Formula, Symmetry, System, Method, Remark, Result, observed
HfZr2IrCu2Al3, Amm2, -, r2SCAN meta-GGA, -, average Bader charge of Hf 1.53 e; average Bader charge of Zr 1.52 e; average Bader charge of Ir -4.17 e; average Bader charge of Cu -2.28 e; average Bader charge of Al 1.38 e, -
Ba₃Al₂F₁₂, "Pnnm, #58", "F interstitial, at the chemical potential limit most favorable to the defect", r²SCAN with HSE06 band edges, -, ΔH_f (E_F = E_VBM + E_g/2) -0.44 eV, -
Na₂PuF₆, "Immm, #71", -, r2SCAN meta-GGA, -, modulus of the Pu atomic spin moment with SO coupling 3.39 Bohr magnetons; net spin moment μ_S from a spin-orbit calculation 3.85 μB per formula unit, -
TlLaP₂S₆, "P2₁/c, #14", -, r²SCAN+rVV10, -, V_zz at the Tl nucleus 5.05 ×10²¹ V/m²; η of the EFG at Tl 0.46; V_zz at the La nucleus 3.62 ×10²¹ V/m²; η of the EFG at La 0.65; La quadrupolar coupling magnitude 18.0 MHz; highest zero-field quadrupole resonance frequency of the La nuclei 3.69 MHz, -
silicon nitride (10-10) [P31c] on SrMg₂Bi₂(10-11) [P-3m1], -, -, r²SCAN+rVV10 with HSE06 band edges, -, ΔE_v (Si₃N₄ relative to SrMg₂Bi₂) -2.83 eV; ΔE_c (Si₃N₄ relative to SrMg₂Bi₂) 2.75 eV, -
Cu₂ZnSnSe₃S, "Cm, #8", -, r²SCAN with spin–orbit coupling, "The undoped crystal's own electrons and holes change the coefficient by 10 μV/K or more up to 10¹⁹ per cm³ at 300 K, up to 10²⁰ at 600 K and up to 10²⁰ at 900 K, and the second set's often at heavier doping and lower temperature too. Those values, of which some even have their sign reversed, hang on the gap, and on giving electrons and holes the same relaxation time. r2SCAN usually makes a gap too narrow. HSE06 gives these bands a gap of 0.68 eV", "conductivity-to-relaxation-time ratio (undoped, most conductive direction, 300 K) 0.47 ×10¹⁸ per Ω m s; conductivity-to-relaxation-time ratio (undoped, most conductive direction, 600 K) 1.5 ×10¹⁸ per Ω m s; conductivity-to-relaxation-time ratio (undoped, most conductive direction, 900 K) 3.4 ×10¹⁸ per Ω m s; second-highest principal conductivity over scattering time at 300 K without doping 0.33 ×10¹⁸ per Ω m s; second-highest principal conductivity over scattering time at 600 K without doping 1.3 ×10¹⁸ per Ω m s; second-highest principal conductivity over scattering time at 900 K without doping 3.1 ×10¹⁸ per Ω m s", -
Li₄Y₃VO₈, "C2, #5", -, r²SCAN+U shifted to the HSE06 gap, -, threshold energy for direct absorption of 1 per micrometer 4.59 eV; calculated absorption edge offset above E_g 1.32 eV; threshold energy for direct absorption of 10 per micrometer 5.63 eV; optical absorption coefficient for vertical transitions at a wavelength of 589 nm 0.00 per μm; photovoltaic efficiency limit of a 0.5 μm film from direct optical transitions 0.3 %, -
CaMg2CrN4, Pmn21, -, r2SCAN meta-GGA, -, second-order elastic constant C11 194 GPa; second-order elastic constant C12 122 GPa; second-order elastic constant C13 101 GPa; second-order elastic constant C22 164 GPa; second-order elastic constant C23 68.9 GPa; second-order elastic constant C33 172 GPa, -
ZnHfO₃, "R3c, #161", -, MACE-MPA-0 (machine-learned potential), doubtful, G_VRH 86.79 GPa; E_VRH 225.4 GPa; polycrystalline Poisson's ratio ν (Hill average) 0.299; polycrystalline longitudinal sound velocity 6.134 km/s; polycrystalline shear wave velocity 3.287 km/s; Debye temperature derived from elastic moduli 476.5 K, -
BaNiCuGe, "R3m, #160", -, r2SCAN meta-GGA, -, spectral width of the hyperbolic regime 0.13 eV; average interband dielectric loss factor ε″ over the 800–2500 nm band 25, -
chalcopyrite CuGaS₂, -, -, revPBE+D3, -, bulk modulus 87 GPa, bulk modulus = 97 GPa
Sr3Ta2VO9, P-3m1, -, r²SCAN+U shifted to the HSE06 gap, -, calculated absorption edge offset above E_g 0.48 eV; threshold energy for direct absorption of 10 per micrometer 2.13 eV; optical absorption coefficient for vertical transitions at a wavelength of 589 nm 6.5 per μm; photovoltaic efficiency limit of a 0.5 μm film from direct optical transitions 16.9 %, -